## magnetoplumbite-type strontium hexaaluminate
an estimate of Ce³⁺'s light (PBEsol ΔSCF and a learned potential's force constants, scaled to measurement) results
estimated Ce³⁺ 5d–4f photoluminescence (PL) energy: 4.45 eV

## 1T-titanium disulfide
r2SCAN+D3(BJ) results
atomic volume: 19.0 A^3/atom
experiment: volume 19.14 Å³/atom (diffraction)